When Mg₂Ga [I4/mmm] is calculated with r²SCAN, the theoretical VBM–CBM gap is 0.00 eV.
We ran r²SCAN on ordered MoSb₀.₅P₀.₅ [P6̄m2] and found that its resistivity ρ at 300 K is 22.9 μΩ-cm.
When ordered Si₀.₅Ge₀.₅ [Pmma] (under biaxial strain of -0.5% in the (001) plane) is calculated with r²SCAN, the total energy per atom referenced to zero strain is 0.614 meV/atom and the average of the two in-plane principal stresses (tension taken as positive) is -0.833 GPa.
When Y2MgB6 [R-3m] is calculated with GGA-PBEsol, the isotropic aggregate V_P is 8.832 km s⁻¹, the speed of sound (shear waves, polycrystal) is 5.548 km s⁻¹ and the Debye temperature (elastic) is 814.3 K.
We ran r²SCAN on hauerite (MnS₂) [Pa3̄] and found that its crystallographic density D_x is 3.56 g cm⁻³, its E_compound − E_competing phases is 64 meV/atom and its cohesive energy E_c is 3.76 eV atom⁻¹. In experiments on it, the density is 3.463 g/cm³ (hauerite (pyrite type), natural mineral, specific gravity).
We ran GGA-PBEsol on SrMoS₄ [I4₁/a] (remark: without LO-TO splitting) and found that its highest Γ-point phonon frequency is 489 cm^-1.
We ran r²SCAN on CuCrO₄ [P6₄22] and found that its crystallographic density D_x is 3.70 g cm⁻³ and its cohesive energy E_c is 4.51 eV atom⁻¹.
When tetragonal LaC₂ [I4/mmm] (+2% [110] uniaxial strain) is calculated with RPBE, the density of states within about 0.2 eV of the Fermi energy is 0.344 states/eV per atom and the mean Fermi speed is 6.982 10⁵ m/s.
We ran r²SCAN on the (101) face of Ba₂PdAu [P2₁/m] and found that its electron work function is 1.96 eV.
When kotulskite (PdTe) [P63/mmc] is calculated with PET-OMat-S (machine-learned potential), the lowest optical-branch frequency at the BZ center (negative for an imaginary mode) is 68.02 cm^-1.
When CrMo₃ [Fm3̄m] is calculated with GGA-PBEsol, the isotropic aggregate V_P is 6.691 km s⁻¹, the speed of sound (shear waves, polycrystal) is 3.537 km s⁻¹ and the Debye temperature (elastic) is 484.3 K.
When TiAs₂O₇ [C2/c] is calculated with Boltzmann equation in r2SCAN, the r2SCAN BTE coherent share of κ_lat at 300 K is 7 %, the r2SCAN BTE lattice thermal conductivity at 300 K, averaged over x, y and z is 6.59 W/(m·K), the κ_ph anisotropy ratio (max/min, 300 K, r2SCAN-BTE) is 1.45, the lowest principal lattice thermal conductivity at 300 K from the phonon Boltzmann equation with r2SCAN force constants is 5.63 W/(m·K), the average phonon linewidth-to-frequency ratio at 300 K from the Boltzmann transport equation with r2SCAN is 1.7 % and the r2SCAN κ_ph at 300 K for a crystallite size of 20 nm is 3.0 W/(m·K).
We ran r2SCAN+U on MnCr2O6 [P-1] and found that its maximum on-site magnetic moment is 2.68 μ_B, its saturation magnetization is 0.92 T and its energy by which FM order is favored over the best competing order is 19 meV per magnetic atom.
When ordered Cs₀.₅Na₀.₅NiF₃ [Amm2] is calculated with HSE06, the theoretical direct gap E_g^dir is 6.18 eV.
We ran HSE06 on MgAl₂GeO₆ [R3] and found that its theoretical direct gap E_g^dir is 6.45 eV.
When CaLaIO₆ [P3̄1c] is calculated with GGA-PBE, the crystallographic density D_x is 4.89 g cm⁻³ and the cohesive energy E_c is 4.72 eV atom⁻¹.
When Mg₂RuRh [Pmmn] is calculated with r²SCAN, the theoretical VBM–CBM gap is 0.00 eV.
When TaNbSi [P3m1] is calculated with GGA-PBEsol (remark: without LO-TO splitting), the highest Γ-point phonon frequency is 423 cm^-1.
When BaCoRuSb2 [I-4m2] is calculated with GGA-PBEsol, the phonon contribution to the resistivity at T = 300 K along the best-conducting axis is 47.00 μΩ-cm, the resistivity anisotropy ρ_max/ρ_min is 1.20, the ρ_ph(77 K) from Ziman's resistivity formula is 10.13 μΩ-cm, the phonon-limited (1/ρ)(dρ/dT) at T = 300 K is 0.35 % per K, the Drude relaxation time at 300 K is 11.0 fs and the plasma frequency (PBEsol) is 2.99 eV.
We ran r²SCAN on Mg2Ni6B [Fm-3m] and found that its enthalpy of formation is -0.23 eV atom⁻¹.
When W₂RuCu [I4/mmm] is calculated with revPBE, the theoretical VBM–CBM gap is 0.00 eV.
When MnNb2O6 [P42/mnm] (+1.6% uniaxial strain along [110], other dimensions held) is calculated with CHGNet 0.3.0 (machine-learned potential), the total energy per atom referenced to zero strain is 2.388 meV/atom and the σ (uniaxial, tension positive) is 3.899 GPa.
When ordered Cd₀.₅Hg₀.₅S [P3m1] is calculated with PBE0@PBE, the theoretical VBM–CBM gap is 1.81 eV.
When CaUF6 [Amm2] is calculated with r2SCAN+U, the crystallographic density D_x is 6.49 g cm⁻³.
We ran GGA-PBE on ZrNbC2 [P4/mmm] (1 + 1 superlattice) and found that its volume is 12.0 Å3/atom.
When Na₂O [Pnma] is calculated with HSE06, the theoretical VBM–CBM gap is 3.49 eV.
We ran GGA-PBEsol on smithsonite (ZnCO3) [R-3c] and found that its K_0 is 131 GPa. In the lab, it shows a bulk modulus of 124 GPa.
We ran r²SCAN on BaAlSiN₃ [Cc] and found that its enthalpy of formation is -1.39 eV atom⁻¹.
When CsLu2BiSe6 [Cm] is calculated with HSE06+D3, the enthalpy of formation is -1.37 eV atom⁻¹.
When FeSbSe [Pmn2₁] is calculated with r²SCAN, the volume is 18.9 Å3/atom.
When Na6PdI8 [Fm-3m] is calculated with r2SCAN+rVV10, the E_compound − E_competing phases is 49 meV/atom.
When two-layer pseudowollastonite (CaSiO₃) is calculated with r²SCAN, the volume is 13.2 Å3/atom. As measured, it has a volume of 13.27 Å³/atom (diffraction).